Calculated properties

Task: estimate the DFT-r2SCAN result for CaU3P4 (calcium uranium phosphide) (Cmmm).
Answer: ρλ along the worst axis 36.6 ×10⁻¹⁶ Ω m² and transport spin polarization Pt -19 %

Q: What does DFT-r2SCAN give for the (010) face of ZnV2O6 (zinc vanadium oxide) (Pbcn) (terminated by 2 O over 4 O)?
A: The perpendicular relaxation of the outermost oxygen atoms away from the slab's central plane is 0.76 angstrom.

Q: What does DFT-HSE06 give for K5ThF9 (potassium thorium fluoride) (Cmc21)?
A: The calculated band-gap energy is 8.2 eV.

Task: estimate the r2SCANh result for ZnHfN2 (zinc hafnium nitride) (P3m1).
Answer: volume per atom 12 Å³/atom

Q: What does G0W0 with the Bethe-Salpeter equation (from r2SCAN) give for KLiTiF6 (potassium lithium titanium fluoride) (Pnma)?
A: The calculated optical energy gap from BSE on top of G0W0 is 5.73 eV, the G0W0-BSE energy of the first direct exciton is 5.74 eV and the calculated exciton binding energy Eb accounted for in the optical band gap is 3.61 eV.

Task: estimate the DFT-r2SCAN result for a random alloy of Nb0.25Ta0.75Al3 (I4/mmm).
Answer: alloy formation energy relative to the end members -0.6 meV atom⁻¹, mixing enthalpy interaction parameter -0.014 eV per shared site, ρ_calc 6.36 g/cm³ and excess volume relative to Vegard's law 0.0 %

Task: estimate the DFT-r2SCAN result for Mg3Sb2 (magnesium antimonide) (C2/m).
Answer: bulk elastic modulus 41 GPa
In experiments on Mg3Sb2 (P-3m1), the bulk modulus is 36.4 GPa (resonant ultrasound spectroscopy).

Q: What does DFT-r2SCAN give for R-Nb2O5 (C2/m) (+1.5% biaxial strain in the (100) plane)?
A: The effective mass of electrons is 0.76 m0.
In the lab, Nb2O5 (α) shows an electron mass of 4 m_e (oxygen-deficient, n-type, Seebeck effect).